Compound, Space group, Case, Theory, Remark, Result, expt.
Ga₂Se₃, I4₁md, -, r2SCAN+rVV10, -, incompressibility 29 GPa, "Ga2Se3 (Cc): bulk modulus 51 GPa (powder, high-pressure X-ray diffraction)"
SrCuTe₀.₅S₀.₅F, P4/nmm, random-alloy phase, r2SCAN, "The cell didn't keep the structure that is given, since its atoms moved up to 1.4 Å from their sites, so its values are those of a distorted form", "mixing energy per atom (ΔE_mix) 12.1 meV/atom; solid-solution interaction parameter W 0.194 eV per shared site; mass per unit volume 5.45 g/cm3; deviation from Vegard's law, (V − V_Vegard)/V_Vegard 2.1 %", -